At the a Pourbaix diagram (r2SCAN, with tabulated energies of ions and oxides) level, Ti3TaO in Pm-3m (pH: 7) shows an energy above the Pourbaix hull at pH = 7 and E = 0 V of 2.79 eV per atom, a proportion of atoms other than O and H forming aqueous or gaseous species at 0 V and pH 7 of 0.00 % and a volume ratio of oxygen-containing solid products to the parent phase at pH 7 and 0 V of 2.0.